Within PBEsol, the Mg-Zn-Al compound MgZnAl (P-62m, #189) is found to have a density of states within about 0.2 eV of the Fermi level of 0.345 states/eV per atom. 1T-PtSe2 (P-3m1) (+3.38% shear strain between [1-100] and [11-20]) was studied in r2SCAN-L, where its density of states within about 0.2 eV of the Fermi level equals 0.167 states/eV per atom and its mean Fermi velocity equals 3.321 10⁵ m/s. Within r2SCAN, CrPt3 (P63/mmc) is found to have a density of states within about 0.2 eV of the Fermi level of 1.331 states/eV per atom, a spin polarisation near the Fermi level of 44.44 % and a largest spin moment on one atom of 3.268 μB. As measured, CrPt3 (Pm-3m) has an ordered moment of 2.88 μB (for Cr, polarized neutron diffraction). Within PBEsol, a slab model of the (100) surface of calcium iridium phosphide (CaIrP) (film thickness ~8 Å, plane indexed on the ordered lattice, Sr replacing the outermost Ca atoms) is found to have a density of states within about 0.2 eV of the Fermi level of 0.460 states/eV per atom, a spin polarisation near the Fermi level of 5.82 % and a largest spin moment on one atom of 0.012 μB.